Simulation summary

Formula, Symmetry, Case, expt., Theory, Remark, Result
B6O, R-3m, "-3% biaxial strain in the (0001) plane, other dimensions held", -, PET-OMAD-S (machine-learned potential), -, strain energy per atom 29.10 meV per atom; avg. in-plane stress (+ = tension) -22.87 GPa
LaOCl, P4/nmm, -, -, PBEsol+D3, -, average electron effective mass 0.68 m_0
GdPt2 intermetallic, "Imma, No. 74", -, GdPt2 (Fd-3m): volume = 18.54 Å³/atom (diffraction), DFT-r2SCAN, -, V/N 20 Å^3/atom
Na3Co2S2Cl3, "I4/mmm, No. 139", -, -, r2SCAN+rVV10, the magnetic order is undecided, "maximum local magnetic moment 0.66 μ_B; spontaneous magnetization 0.08 T; modulus of the electron spin polarization P(EF) 44 %; lowest energy among non-FM spin configurations, referenced to FM 0.0 meV per magnetic atom"
Cu3Tc4O12, Im-3, no spin, -, DFT-r2SCAN, -, incompressibility 254 GPa
thallium aluminum selenide (TlAlSe2), "I4/mcm, No. 140", -, -, DFT-HSE06, -, calculated smallest direct gap 1.11 eV
lanthanum thorium beryllium silicide (LaThBeSi3), "C2221, No. 20", -, -, r2SCAN+rVV10, -, mass per unit volume 6.42 g/cc; energy relative to the most stable decomposition products 11 meV per atom; cohesive energy 5.52 eV per atom; electronic density of states at the Fermi level N(EF) 0.41 per eV per atom
Li5Ti3O8, P2/m, -, -, r2SCAN+U, -, E_form -2.9 eV per atom
silver titanium tantalum oxide (Ag4TiTa3O12), "R-3, No. 148", -, -, DFT-r2SCAN, -, mass per unit volume 8.58 g/cc; energy relative to the most stable decomposition products 32 meV per atom; cohesive energy 5.86 eV per atom; electronic density of states at the Fermi level N(EF) 0.41 per eV per atom
ZrNBr (zirconium nitride bromide), "R-3m, No. 166", "2D sheet, 2 monolayers", -, PBE+D3(BJ), -, cleaving energy 0.3 J m⁻²
scandium niobium oxide (ScNb3O6), "Cm, No. 8", -, -, DFT-r2SCAN, -, magnetization M 0.0 μ_B/atom
ZrCuSiAs, P4/nmm, -, -, r2SCAN+rVV10, -, mass per unit volume 6.68 g/cc; energy relative to the most stable decomposition products 4 meV per atom; cohesive energy 5.19 eV per atom; electronic density of states at the Fermi level N(EF) 0.16 per eV per atom
yttrium ruthenium iodide (Y3RuI3), "P21/m, No. 11", -, -, r2SCAN+rVV10, -, intraband plasma frequency maximised over crystal directions 1.33 eV; difference between the maximum and minimum plasma frequencies 0.95 eV
NaCl-type scandium monocarbide, -, -, -, DFT-r2SCAN, -, DOS within ~0.4 eV of EF 0.684 states/eV per atom
KIO3 (potassium iodate), "Pnma, No. 62", -, -, "a learned potential, harmonic, on a structure that the potential relaxed and DFT didn't", -, "minimum optical mode frequency at Γ from a machine-learning force field (MLFF, imaginary modes negative) -29 cm⁻¹; ML-potential frequency of the top Gamma-point phonon excluding the LO shift 821 cm⁻¹; lowest phonon frequency at cell-doubling wavevectors from a machine-learning potential (negative if imaginary) 20 cm⁻¹; wavenumber of the largest imaginary mode from a machine-learned force field (written as negative, 0 if absent) -29 cm⁻¹; MLIP maximum phonon frequency 844 cm⁻¹"
TlSr2BiS4, Cmmm, -, -, r2SCAN+rVV10, -, average electron effective mass 0.20 m_0